First-principles data

Compound  Space group  Case  observed  Theory  Result
CuIrSc$_{3}$  Cmcm  -  -  r²SCAN  wavelength (dip in reflectance) 410 nm; reflectance (dip in reflectance) 33 %
Ba2NiPt4Sn3  P-4m2  -  -  r²SCAN  plasma frequency 3.90 eV; rms Fermi velocity 5.05 ×10⁵ m/s; resistivity times mean free path 17.1 ×10⁻¹⁶ Ω m²; lowest plasma frequency 2.48 eV; highest plasma frequency 4.45 eV; resistivity times mean free path along best axis 13.2 ×10⁻¹⁶ Ω m²
Lu3Ni7B2  P63/mmc  -  -  r²SCAN  states at the Fermi level 0.45 per eV per atom
O$_{5}$PdSe$_{2}$  C2/c  F$_{O}$ defect, site 8f at 0.13 0.23 0.13  -  DD-RSH-CAM  transition level above valence band (+1/0) 2.92 eV; transition level below conduction band (+1/0) 1.86 eV; transition level above valence band (0/-1) 3.62 eV
GeSSe  P2$_{1}$/c  V$_{S}$ defect  -  r2SCAN+rVV10 with HSE06 band edges  zero phonon line (hole capture at charge -1) 1.96 eV; relaxation energy (hole capture at charge -1) 0.48 eV; mean phonon energy (hole capture at charge -1) 23 meV; lower bound on the Huang Rhys factor (hole capture at charge -1) 21.1; classical barrier to nonradiative capture (hole capture at charge -1) 1.16 eV; emission peak if radiative (hole capture at charge -1) 1.48 eV
cubic Ag(100) deposited on trigonal La$_{2}$O$_{2}$S(0001)  -  -  -  r2SCAN+rVV10  shortest distance across 2.38 Å; interface dipole 1.02 eV
NbAs  I41md  -  volume = 17.39 Å³/atom (diffraction)  r²SCAN  volume 17.6 Å³ per atom
AgCu5  Pmmm  -  -  MACE-MPA-0 (machine-learned potential)  bulk modulus 118 GPa